First-principles data

ScAgAlSn [Pmmm]
functional: LDA
remark: without LO-TO splitting
top optical phonon: 277 cm⁻¹

Sb3AlAs4 [P3m1]
functional: PET-OMAD-S (machine-learned potential)
remark: without LO-TO splitting
top optical phonon: 385 cm⁻¹

MgAg2GeSe4 [I-4]
functional: PET-MAD-S 1.6 (machine-learned potential)
remark: without LO-TO splitting
top optical phonon: 283 cm⁻¹

Ba2ZnF6 [P-3m1], -1.5% uniaxial strain along [0001]
functional: r2SCAN
remark: without LO-TO splitting
top optical phonon: 453 cm⁻¹

SrCr(PO4)2 [C2/m]
functional: r²SCAN+U
remark: has imaginary modes; without LO-TO splitting
top optical phonon: 1172 cm⁻¹

CaLaYAg [P4mm]
functional: optPBE-vdW
remark: without LO-TO splitting
top optical phonon: 144 cm⁻¹

CuSiSbS [R3m]
functional: PET-OMAD-S (machine-learned potential)
remark: without LO-TO splitting
top optical phonon: 528 cm⁻¹

Ca6ZrSe8 [Fm-3m]
functional: PBEsol
remark: without LO-TO splitting
top optical phonon: 261 cm⁻¹

Ta2AlC MAX phase [P63/mmc]
functional: PBE0
remark: without LO-TO splitting
top optical phonon: 695 cm⁻¹

GaAlSe2 [P-6m2]
functional: rVV10
remark: without LO-TO splitting
top optical phonon: 439 cm⁻¹

TiSn2Se6 [C2/m], -3% biaxial strain in the (001) plane, other dimensions held
functional: r²SCAN+rVV10
remark: without LO-TO splitting
top optical phonon: 283 cm⁻¹

Rb2AuCl [Cmcm]
functional: PBEsol
remark: without LO-TO splitting
top optical phonon: 148 cm⁻¹

BaMg4Sn2Si [P4/mmm]
functional: PBEsol
remark: without LO-TO splitting
top optical phonon: 273 cm⁻¹

YAlO2S [P4mm]
functional: PBEsol
remark: without LO-TO splitting
top optical phonon: 628 cm⁻¹

HfPd2Si2 [I4/mmm]
functional: PET-OMAD-S (machine-learned potential)
remark: without LO-TO splitting
top optical phonon: 567 cm⁻¹

4H-zinc sulphide, +2% uniaxial strain along [0001], other dimensions held
functional: PBEsol
remark: without LO-TO splitting
top optical phonon: 327 cm⁻¹
observed: unstrained ZnS (F-43m): highest zone-centre phonon 277 cm⁻¹ (Raman scattering at room temperature)

KGdP2O7·2H2O [P21/c]
functional: r2SCAN
remark: without LO-TO splitting
top optical phonon: 3732 cm⁻¹

HfF4 [P42/m]
functional: r2SCAN
remark: without LO-TO splitting
top optical phonon: 643 cm⁻¹

Fe3AlNi2 [P3m1]
functional: PBEsol
remark: doubtful; without LO-TO splitting
top optical phonon: 393 cm⁻¹

Ag2CdGeTe2Se2 [C2], -0.75% biaxial strain in the (100) plane
functional: PET-OMAD-S (machine-learned potential)
remark: without LO-TO splitting
top optical phonon: 250 cm⁻¹

SrMg2Ag3 [P6/mmm]
functional: MACE-MPA-0 (machine-learned potential)
remark: without LO-TO splitting
top optical phonon: 224 cm⁻¹

CaMg2P2 [P-3m1], -3.6% uniaxial strain along [0001]
functional: r2SCAN
remark: without LO-TO splitting
top optical phonon: 328 cm⁻¹

RbK2Gd(PO4)2 [P-3m1]
functional: r2SCAN
remark: has imaginary modes; without LO-TO splitting
top optical phonon: 1176 cm⁻¹

strontium tungstate (SrWO4) [I41/a], on the lattice of BaWO4
functional: PBEsol
remark: without LO-TO splitting
top optical phonon: 892 cm⁻¹
observed: unstrained SrWO4 (I41/a): highest zone-centre phonon 921 cm⁻¹ (room-temperature Raman scattering)